Calculated properties

Formula & Theory & Computed widest gap near the Fermi level [eV] & Computed gap between filled and empty levels [eV] & observed \\
\hline
wurtzite-derived Mg$_{2}$PN$_{3}$ & DFT-HSE06 & 5.130 & 5.130 & band gap = 5.0 eV (powder, diffuse reflectance) \\